Computed values

| Compound | Symmetry | Case | Method | Remark | Result | measured |
|---|---|---|---|---|---|---|
| CaMg7B2 | P3m1, No. 156 | - | r²SCAN | - | width of the energy window where the principal components of Re ε differ in sign 0.00 eV; C* 2; lightness index L* 94; CIELAB a* 0.00; CIELAB b* 2; minimum plasma energy over polarizations 3.17 eV | - |
| ZrWSi2 | P-6m2 | - | r2SCAN+rVV10 | - | density of electronic states g(E) within roughly 0.2 eV on either side of the Fermi level 0.738 states/eV per atom; mean Fermi speed 4.208 10⁵ m/s | - |
| Pb2MoWO8 | I-4, No. 82 | - | PET-OMAD-S (machine-learned potential) | - | VRH shear modulus G 24.08 GPa; E_VRH 64.81 GPa; highest phonon frequency at q = 0 for the cell used in the calculation 885.7 cm^-1; mixing energy relative to PbWO4 and PbMoO4 in the I41/a structure -0.006 meV/atom; polycrystalline Poisson's ratio ν (Hill average) 0.346; v_L (polycrystal) 3.644 km/s | - |
| rock salt sodium fluoride | Fm-3m, No. 225 | +1% biaxial strain in the (001) plane | PET-MAD-S 1.6+D3(BJ) (machine-learned potential) | - | energy difference ΔE with respect to the unstrained lattice 1.039 meV/atom; avg. in-plane stress (+ = tension) 1.348 GPa | - |
| Nb2CGa MAX phase | P63/mmc | - | r²SCAN | - | atomic volume 14.5 Å^3/atom | - |
| La3Sn | Pm-3m, No. 221 | - | r2SCAN+rVV10 | - | energy relative to competing phases -20 meV/atom; density of states at the Fermi energy 1.39 per eV per atom | - |
| LuTaO4 (lutetium orthotantalate) | I-4m2, No. 119 | - | PBEsol | - | orientationally averaged electronic relative permittivity ε_r,∞ 4.466; direction-averaged n(0) 2.113; optical anisotropy Δn (n_e − n_o) -0.105 | LuTaO4 (M'-type fergusonite, P2/a, P2/c): electronic permittivity 4.18 (ceramic, 300 K, infrared reflectivity fit) |
| Na2BaCu2As2 | Pm, No. 6 | - | r²SCAN | - | magnetic moment per atom 0.00 Bohr magnetons per atom | - |
| Y3AlC3 | Pmma, No. 51 | - | r2SCAN+D3 | - | D_calc 4.41 g/cm3; energy relative to competing phases -6 meV/atom; density of states at the Fermi energy 0.289 per eV per atom | - |
| Ca2AuBi | Fm-3m, No. 225 | - | r2SCAN+rVV10 | - | D_calc 7.57 g/cm3; cohesive energy E_c 3.62 eV per atom; density of states at the Fermi energy 0.00 per eV per atom | - |
| Ba2LuNbO6 | I4/m, No. 87 | - | a fit to the RPA's screening (on r2SCAN's bands) | - | range-separation parameter μ 1.43 Å⁻¹ | - |
| Ni2HfSb | P63/mmc, No. 194 | - | r²SCAN | - | E_form -0.54 eV per atom | - |
| Pb3FeAs8O24 | C2/m | - | r2SCAN+U+rVV10 | - | D_calc 6.36 g/cm3 | - |
| perovskite sodium magnesium trifluoride | Pnma, No. 62 | - | HSE06 | - | calculated electronic band gap 9.51 eV | - |
| ordered Ge0.125Si0.875 | R3m, No. 160 | - | PET-OMAD-S (machine-learned potential) | - | elastic modulus C44 43.77 GPa; polycrystalline Poisson's ratio ν (Hill average) 0.258; Vickers hardness (empirical model) 7.417 GPa; v_L (polycrystal) 7.401 km/s; shear sound speed (polycrystalline) 4.226 km/s; θ_D^el 512.4 K | - |
| RePS | Pmn21, No. 31 | - | vdW-DF3-opt2 | - | E_form -0.45 eV per atom | - |
| Ru2IrNi | P-6m2, No. 187 | - | PET-OMAD-S (machine-learned potential) | without LO-TO splitting | highest optical phonon frequency at Γ 259 cm^-1 | - |
| LiWO3 | R3c | - | r²SCAN | - | E_form -2.28 eV per atom | - |
| NaPd2Sb2 | I4/mmm, No. 139 | - | r²SCAN | - | D_calc 6.90 g/cm3; cohesive energy E_c 3.31 eV per atom; density of states at the Fermi energy 0.45 per eV per atom | - |
| NaBeAsO4 | I-4, No. 82 | - | r²SCAN | - | magnetic moment per atom 0.00 Bohr magnetons per atom | - |
| Ag2HgGeSe4 | Pmn21 | - | r2SCAN+D4 | - | E_form -0.24 eV per atom | - |
| Na3Pt7B2 | R-3m, No. 166 | - | r²SCAN | - | D_calc 12.61 g/cm3; energy relative to competing phases 30 meV/atom; cohesive energy E_c 5.07 eV per atom; density of states at the Fermi energy 0.42 per eV per atom | - |
| LiMg2Ga | P63/mmc, No. 194 | - | r²SCAN | - | D_calc 2.68 g/cm3; energy relative to competing phases 31 meV/atom; cohesive energy E_c 2.13 eV per atom; density of states at the Fermi energy 0.21 per eV per atom | - |
| Cr4AlB4 | Immm, No. 71 | - | PBEsol, at 300 K with vibrations | - | PBEsol volume at 300 K including vibrational effects 8.84 Å^3/atom | - |